By experiment, one obtains for KGdTe4 (P4/nbm, Z = 2, diffraction) a unit cell volume of 406.2 Å³.
Measurements on Ag2PbO2 (C2/c, 20 atoms per cell, diffraction) yield a unit cell volume of 346 Å³.
By experiment, one obtains for Ba2CaCr2CuF14 (C2/c, 80 atoms per cell, diffraction) a unit cell volume of 1072 Å³.
Measurements on IrTe2 (P-3m1, 3 atoms per cell, 300 K, synchrotron powder diffraction) yield a unit cell volume of 72.2 Å³.
Measurements on BaRh2P2 (ThCr2Si2-type tetragonal, I4/mmm, 10 atoms per cell, ceramic, 300 K, powder XRD) yield a unit cell volume of 195.1 Å³.
Measurements on GaH4C4I3N2 (P-1, 28 atoms per cell, 123 K, diffraction) yield a unit cell volume of 547.8 Å³.
By experiment, one obtains for Fe2Ti (P63/mmc, Z = 4, polycrystal, minor phase in as-cast NdFe11Ti ingot, XRD Rietveld) a unit cell volume of 155.1 Å³.
By experiment, one obtains for Nd3InC (Pm-3m, 5 atoms per cell, diffraction) a unit cell volume of 130.1 Å³.
By experiment, one obtains for KUO3 (perovskite, Pm-3m, Z = 1) a unit cell volume of 78.95 Å³.
By experiment, one obtains for NiH12C2S2N6 (C2/m, 46 atoms per cell, diffraction) a unit cell volume of 501.1 Å³.
By experiment, one obtains for Sb2Te3 (R-3m, hexagonal axes, 15 atoms per cell, 295 K, synchrotron powder diffraction) a unit cell volume of 480.8 Å³.
Measurements on Ba2PbO4 (K2MgF4 type, I4/mmm, Z = 2) yield a unit cell volume of 246 Å³.